Calculated properties

compound; space group; case; experiment; method; directionally averaged lattice thermal conductivity κ_L at 300 K [W/(m·K)]; lattice thermal conductivity perpendicular to the c axis at 300 K [W/(m·K)]; c-axis component of the lattice thermal conductivity tensor at 300 K [W/(m·K)]; mean phonon thermal conductivity κ_ph at 300 K, excluding phonon-isotope scattering [W/(m·K)]
wurtzite ZnO; P6₃mc; -2.4% biaxial strain parallel to (0001); "unstrained ZnO (P63mc): thermal conductivity 55 W/(m K) (along c, 295 K, time-domain thermoreflectance); unstrained ZnO (wurtzite, P63mc): thermal conductivity 60 W/(m K) (300 K), thermal conductivity 60 W/(m K) (in the basal plane)"; PET-MAD-S 1.6 (machine-learned potential); 54.07; 47.93; 66.36; 61.55